Computed values

* Ni3Sn4 (C2/m): r²SCAN shear modulus 55 GPa, Young's modulus E 143 GPa [measured: shear modulus 50 GPa (293 K, from Young's modulus and Poisson's ratio measured in compression), Young's modulus 133.3 GPa (293 K, static compression test)]
* La₅Mg₄In₄ (I4/m, #87): r²SCAN magnitude of C_Q(In) 127 MHz, highest-frequency In NQR line 20.2 MHz
* BaBiAuTe₃ (P2₁/m, #11): r²SCAN+rVV10 shifted to the HSE06 gap n(589 nm) at 12° from the a axis 4.19, refractive index along the b axis at 589 nm 4.60, n(589 nm) at 25° from c 4.84
* Sr3CaRhO6 (R-3c), (02-21) surface, ending in O over SrCaO (out of SrCaO2) and O: r²SCAN work function φ 3.4 eV